Computed values

r2SCAN predicts that Fe3RuAl8 (P42/mnm, #136) has a compression modulus of 137 GPa. r²SCAN+rVV10 with HSE06 band edges gives α-CdP2 (100) deposited on trigonal Te (10-10) a valence band lineup (CdP2 measured from Te) of -0.25 eV and a conduction band lineup (CdP2 measured from Te) of 1.46 eV. In the lab, Te on CdP2 shows a Schottky barrier for electrons of 1.2 eV (single crystal, 2e+16 carriers per cm³, n-type, metal deposited in vacuum, cleaved surface). r2SCAN predicts that SrAuBi (P63/mmc, #194) has a density ρ of 9.090 g/cc, a mean distance to the closest neighbouring atom of 3.057 angstrom, a cell length a of 4.853 angstrom, a c-axis length of 8.843 angstrom and a ⟨dNN⟩ (Bi site, 3-fold coordination) of 2.802 angstrom. Measurements on it find a = 4.792, c = 8.674 Å (295 K, X-ray diffraction). r²SCAN+rVV10 with HSE06 band edges gives orthorhombic NiSi (001) deposited on rhombohedral BaNiF6 (11-20) (remark: this method failed a lab check: a barrier's change between two metals on one substrate) a ΦBn of 0.51 eV and a ΦBp of 3.47 eV. r2SCAN predicts that NbVCo (Imma, #74) has a density of states at the Fermi energy of 0.96 per eV per atom. PET-MAD-S 1.6 (machine-learned potential) gives C3Si4Ge7 (R3m, #160) a lowest zone-center optical phonon frequency (negative if imaginary) of 45.24 cm⁻¹. r²SCAN and HSE06 gives Li6Zr6HCl18 (P1, #1) a highest polar LO phonon frequency of 814 cm⁻¹. r²SCAN+rVV10 with HSE06 band edges predicts that the Pr(i) defect in CsPrS2 (R-3m, #166) has a zero-phonon line energy E_ZPL for capture of a hole by the defect with charge +2 of 2.11 eV, a relaxation energy for hole capture in charge state +2 of 0.30 eV, a mean phonon energy ħω for hole capture at q = +2 of 28 meV, a lower limit of the Huang-Rhys parameter for hole capture at q = +2 of 10.9, a ΔEb (classical, nonradiative hole capture, q = +2) of 2.67 eV and an Eem (radiative h⁺ capture, initial charge +2) of 1.80 eV. r2SCAN gives SrIrO3 (C2/c, #15) a density of states at the Fermi energy of 0.37 per eV per atom. r2SCAN predicts that Y3Pt2Si3 (Cmcm, #63) has a R at λ = 450 nm of 44 %, a R at λ = 550 nm of 44 %, a R at λ = 633 nm of 50 % and a R at λ = 650 nm of 51 %. DD-RSH-CAM predicts that As on S's site in ZnAlAsS (R3m) (remark: further charges may be stable) has a (0/-) CTL above the VBM of 0.33 eV and a (0/-) CTL below the CBM of 2.31 eV. DD-r²SCANH gives SrCaHgP2 (Cmc21, #36) a calculated minimum direct band gap of 1.319 eV. r2SCAN predicts that Zr3Pd4Bi4 (I-42m, #121) (absolute temperature 600 K) has a median mean free path of heat-carrying phonons of 68 nm, a median group velocity of heat-carrying phonons of 1.9 km/s and a median heat-carrier lifetime of 28 ps. r²SCAN+rVV10 gives Na2TlPmI6 (R3) a number of electrons in occupied 6s states per Tl atom of 2.0, a band center ε_6s − E_VBM of occupied Tl states of -3.81 eV, a number of electrons in occupied 6p states per Tl atom of 0.9, a number of electrons in occupied 5d states per Pm atom of 1.8, a number of electrons in occupied 5p states per I atom of 5.4 and a band center ε_5p − E_VBM of occupied I states of -1.43 eV. HSE06 gives L12 TiAl3 (Pm-3m) (+4.5% shear strain between [110] and [001]) a calculated bandgap of 0.00 eV. Experimentally, unstrained TiAl3 (phase not stated) has a band gap of 0 eV (metallic, no gap). HSE06 gives the (10-10) surface plane of NaNbS2 (P63/mmc, #194) (terminated by S over NaNb, from the bulk band edges) a VBM depth below vacuum of 4.53 eV.